r²SCAN+rVV10 predicts that Tl2MnSnTe4 (space group I-42m) has a largest atomic moment of 4.40 μB, a magnetisation of 0.00 T and a lead of parallel spins over the best other order of -17 meV per magnetic atom.
r2SCAN gives BaCaMgZn (space group No. 216) an interband ε2 (0.5 eV) of 84, an interband ε2 (0.75 eV) of 29, an interband ε2 (1 eV) of 21, an interband ε2 (1.25 eV) of 16, an interband ε2 (1.5 eV) of 15 and an interband ε2 (2 eV) of 12.
r²SCAN+rVV10 predicts that AgBi5Te8 (space group F-43m) has a rms displacement along one axis at 0 K (Ag) of 0.054 Å, a rms displacement along one axis at 0 K (Bi) of 0.043 Å and a rms displacement along one axis at 0 K (Te) of 0.046 Å.
As measured, CuScS2 (P3m1) has a smallest direct gap of 2.3 eV (optical absorption) and a band gap of 2.05 eV (powder, diffuse reflection spectroscopy). HSE06 predicts that CuScS₂ (space group No. 160) has a calculated least direct gap of 2.64 eV and a calculated band gap with spin-orbit coupling of 1.62 eV.
r2SCAN predicts that Sr₂PdAu₃Ge₄ (space group No. 115) has a states at the Fermi level per eV per atom of its element (Sr 4d) of 0.41, a states at the Fermi level per eV per atom of its element (Pd 4d) of 0.39, a states at the Fermi level per eV per atom of its element (Au 5d) of 0.14, a states at the Fermi level per eV per atom of its element (Ge 4s) of 0.079 and a states at the Fermi level per eV per atom of its element (Ge 4p) of 0.54.
r²SCAN+rVV10 gives KTlBi (space group C2/m) a volume of 35 Å³ per atom.
LDA gives PbGeN₆Br₂ (space group No. 6) (remark: doubtful: it includes the strain energy of another functional's geometry) a formation energy of -0.1 eV per atom.
r2SCAN predicts that Mn₂PtGe (space group No. 123) has a plasma frequency of 3.63 eV, a rms Fermi velocity of 4.17 ×10⁵ m/s, a resistivity times mean free path of 17.3 ×10⁻¹⁶ Ω m², a lowest plasma frequency of 3.63 eV, a highest plasma frequency of 3.65 eV and a resistivity times mean free path along best axis of 15.1 ×10⁻¹⁶ Ω m².
r²SCAN and r²SCAN+rVV10 predicts that As₂Te₂S (space group No. 166) has a highest polar longitudinal frequency of 256 cm-1.
r2SCAN predicts that LuY3Cu4Mg12S20 (space group Pmm2) has a density of 3.72 g/cm³, an energy above competing phases of 47 meV/atom and a cohesive energy of 4.39 eV/atom.
r2SCAN predicts that SrPd₄As₆ (space group No. 15) has a volume of 20 Å³ per atom.
r2SCAN gives NbFe₆Ge₆ (space group No. 191) a field gradient Vzz (Nb) of -4.74 ×10²¹ V/m², a field gradient's asymmetry (Nb) of 0.00, a quadrupole coupling size (Nb) of 36.7 MHz, a highest NQR line (Nb) of 6.11 MHz, a field gradient Vzz (Fe) of -3.83 ×10²¹ V/m² and a field gradient's asymmetry (Fe) of 0.40.
r²SCAN+rVV10 predicts that RbInBr₃ (space group No. 147) has a calculated band gap of 2.9 eV.
r2SCAN gives Gd₃AlVS₇ (space group No. 173) an energy above hull of 0.0 meV/atom, a cohesive energy of 5.41 eV/atom and a density of 5.11 g/cm³.
r2SCAN predicts that CaAgGa₆ (space group No. 123) has a reflectance (450 nm) of 64 %, a reflectance (550 nm) of 62 %, a reflectance (633 nm) of 62 % and a reflectance (650 nm) of 62 %.
r2SCAN gives PdSb on Si(001) an interface energy of 0.60 J/m².
r²SCAN+rVV10 gives Ba₂GaSbO (space group No. 11) a mean on site force constant (Ba) of 71 N/m, a mean on site force constant (Ga) of 115 N/m, a mean on site force constant (Sb) of 72 N/m and a mean on site force constant (O) of 109 N/m.
r2SCAN predicts that Be₄Zn₂Se₅Te (space group No. 156) (+1% (0001) biaxial strain) has an energy relative to the unstrained cell of 1.837 meV/atom and a mean in-plane stress, positive in tension of 1.523 GPa.
OFR2 predicts that ZnIn₂ (space group No. 225) has a volume of 23 Å³ per atom.
r2SCAN gives a neutral Cd vacancy in Cd3ZnS4 (space group P-43m) (Cd-rich) a change of net moment of 0.0 μB.
r²SCAN+rVV10 and r²SCAN gives ErCl₃ (space group No. 12) a strongest infrared line of 208 cm-1, a strongest infrared line's intensity of 190 km/mol, a total infrared intensity of 594 km/mol and a highest polar longitudinal frequency of 281 cm-1.
r2SCAN gives amorphous Si–Se (47 at.% Si and 53 at.% Se) (remark: a learned potential made the glass) a static dielectric constant of 7.461.
r²SCAN+rVV10 predicts that DyH₂(111) on BaPdS₂(110) has a shortest distance across of 1.67 Å and an interface dipole of 0.05 eV.
r2SCAN predicts that GaTi₃N₂ (space group No. 194) has a formation energy of -1.5 eV per atom.
HSE06 gives LiSc₂TaO₆ (space group No. 146) ((0001) plane strained biaxially by +2.25%, remaining dimensions unchanged) a calculated band gap of 5.9 eV.
r2SCAN gives NbV₆Ru₅ (space group No. 65) a field gradient Vzz (Nb) of 0.87 ×10²¹ V/m², a field gradient's asymmetry (Nb) of 0.32, a quadrupole coupling size (Nb) of 6.73 MHz and a highest NQR line (Nb) of 1.11 MHz.
r2SCAN gives FrCa(CO₃)F (space group No. 189) a nearest neighbours (C–O) of 1.29 Å, a nearest neighbours (Ca–F) of 2.31 Å and a nearest neighbours (Fr–O) of 3.13 Å.
r2SCAN predicts that MnFePt₂ (space group No. 65) has a states at the Fermi level per eV per atom of its element (Mn 3d) of 0.22, a states at the Fermi level per eV per atom of its element (Fe 3d) of 0.93 and a states at the Fermi level per eV per atom of its element (Pt 5d) of 0.24.
r²SCAN+rVV10 predicts that In(110) on MnTe(10-10) has a shortest distance across of 2.97 Å and an interface dipole of -0.687 eV.
r²SCAN+U predicts that MgMn4O8 (space group R-3m) has a field gradient Vzz (Mg) of -1.28 ×10²¹ V/m², a field gradient's asymmetry (Mg) of 0.00, a quadrupole coupling size (Mg) of 6.18 MHz and a highest NQR line (Mg) of 1.85 MHz.
HSE06 predicts that the (101) Be₂SnSiAs₄ surface (space group No. 82) (outermost layer Be, subsurface As and Sn, from the bulk band edges) has a surface electron affinity of 4.0 eV.
r2SCAN predicts that the (201) surface of Li2S2 (space group P42/mnm) has a surface energy of 0.4 J/m².